First-principles data

When Ge(001) contacted by CrB is calculated with r2SCAN, the interfacial energy per unit area (γ_int) is 1.94 J/m^2. We ran r2SCAN with spin–orbit coupling on electrons in sulvanite-type Cu3TaS4 [P-43m] and found that its Seebeck coefficient (1e+18 cm⁻³ doping, 900 K) is -756 μV K⁻¹, its Seebeck coefficient (1e+19 cm⁻³ doping, 900 K) is -558 μV K⁻¹, its Seebeck coefficient (1e+20 cm⁻³ doping, 900 K) is -360 μV K⁻¹ and its Seebeck coefficient (1e+21 cm⁻³ doping, 900 K) is -164 μV K⁻¹. We ran r2SCAN on CaTa2Ru3 [No. 123] and found that its bulk modulus B0 is 152 GPa. When Pb3O4 [P42/mbc] is calculated with r2SCAN, the averaged Pb self-IFC is 205 N/m and the averaged O self-IFC is 141 N/m. When C8H12CuN4O6V2 [No. 14] is calculated with r2SCAN+rVV10, the effective mass of electrons in the layer plane is 9.9 m0, the me* (DOS) is 7.3 m0, the effective density of states at the conduction band edge at 300 K is 5e+20 cm^-3, the separation between the lowest conduction band and the next one of the same spin is 0.00 eV, the E_CBM(opposite spin) − E_CBM is 0.28 eV and the intralayer hole effective mass is 41 m0. We ran PBEsol on neutral interstitial O in Pd5Cu4 [No. 139] (copper-rich, 27 atoms/cell) (remark: doubtful) and found that its energy of formation is 0.3 eV. When Heusler TiCo2Ga ((001) in-plane biaxial strain of +3%) is calculated with PBEsol, the V/N is 12 Å³/atom. Experimentally, unstrained TiCo2Ga (Fm-3m) has a volume of 12.50 Å³/atom (diffraction). We ran AMSET without the carriers' screening of phonons (r2SCAN's bands fitted to HSE06's, with spin-orbit coupling) on MgZnTeSe [No. 160] and found that its fraction of hole scattering due to polar phonons in the pure crystal at 600 K is 93 %, its best-to-worst-axis S²σ ratio at 600 K from AMSET, at the hole concentration that maximises the best-axis S²σ is 43.7, its maximum p-type power factor along the best axis at 600 K from AMSET is 8.2 μW/(cm K²), its AMSET-predicted p-type electrical conductivity at a carrier density of 10¹⁹ cm⁻³ and T = 600 K is 35 S/cm and its μp from AMSET at 600 K and 10¹⁹ holes/cm³ is 22 cm2/V·s.